Experiment gives B2 La3 N3 Ni2 (I4/mmm) a superconducting temperature of 12 K (the lower end of 12–13 K). At the r²SCAN level, B2 La3 N3 Ni2 (I4/mmm, #139) shows an electron–phonon coupling constant λ of 0.47, a percentage of the electron-phonon coupling constant λ from the three lowest branches of 11 %, a SC transition temperature (Tc) of 1.4 K, a Tc (anisotropic) of 1.8 K, a superconducting transition temperature from the McMillan formula of 1.6 K and a superconducting transition temperature from the Allen–Dynes formula of 1.7 K.

According to HSE06, Ce1 O5 W1 (C2/c, #15) has a computed min. direct gap of 2.78 eV, a computed SOC-corrected band gap of 2.73 eV and a computed smallest direct gap including spin–orbit coupling (SOC) of 2.75 eV.